{"formula": "SnPdS4", "sg": "C2/m", "xc": "r2SCAN+rVV10", "computed band gap [eV]": 0.68}
{"formula": "YLaB2O6", "sg": "P-1", "case": "site: Y", "xc": "an estimate of Ce³⁺'s light (PBEsol ΔSCF and a learned potential's force constants, scaled to measurement)", "estimated energy of Ce³⁺'s 5d-4f emission [eV]": 3.30}
{"formula": "RhAlF6", "sg": "R-3", "xc": "DFT-PBEsol", "volume [Å³/atom]": 11.2}
{"formula": "Ir6RhCo", "sg": "P4/mmm", "xc": "DFT-r2SCAN", "computed band gap with spin-orbit coupling [eV]": 0.00}
{"formula": "Au2HgGeS2Te2", "sg": "C2", "xc": "LC-ωPBE", "computed band gap [eV]": 6.44}
{"formula": "(110)-oriented TiTe4 surface", "sg": "P4/mcc", "xc": "r2SCAN+rVV10", "work function [eV]": 4.48}
{"formula": "Zr2PdNi3In2", "sg": "P-4m2", "xc": "MACE-MPA-0 (machine-learned potential)", "bulk modulus [GPa]": 124}
{"formula": "Cr4ZnCuTe8", "sg": "F-43m", "xc": "r2SCAN + SOC", "spin magnetisation [T]": 0.38}